Computed values

Calculations on Zr4RuRh3 (space group Amm2) with LDA (remark: doubtful: it includes the strain energy of another functional's geometry) yield a heat of formation of -0.75 eV per atom. With PET-OMat-S (machine-learned potential), we obtain for rhombohedral AlV2C (space group #160) a heat of formation of -0.54 eV per atom. Measurements on AlV2C (P63/mmc) find a formation enthalpy of -188 kJ/mol (at 298 K, from a reaction's equilibrium temperature).